Measurements on Al (Fm-3m) find a volume of 16.60 Å³/atom (diffraction). Calculations on face-centered cubic aluminum with PBE+D3(BJ) yield a volume per atom of 15.8 A^3/atom. With optB86b-vdW, we obtain for Ba2LaP2 (space group P-3m1) a volume per atom of 38.4 A^3/atom. With r2SCAN meta-GGA, we obtain for NiTi₃Te₆ (space group P-31c) a volume per atom of 24.6 A^3/atom. Calculations on Cs3AgO (space group Pm-3m) with r2SCAN meta-GGA yield a volume per atom of 40.3 A^3/atom. With GGA-PBE, we obtain for Fe₄Co₃Ni (space group P4/mmm) (+1% uniaxial strain along [110]) a volume per atom of 11.5 A^3/atom. Calculations on Ge₃Br₄Cl₂ (space group P-1) with r2SCAN+rVV10 yield a volume per atom of 29.3 A^3/atom. In experiments on Li2S (Fm-3m), the volume is 15.62 Å³/atom (diffraction). Calculations on antifluorite lithium sulfide (space group Fm-3m) with DFT-LDA yield a volume per atom of 14.8 A^3/atom. With r2SCAN meta-GGA, we obtain for CeThO₄ (space group P4/mmm) a volume per atom of 14.0 A^3/atom.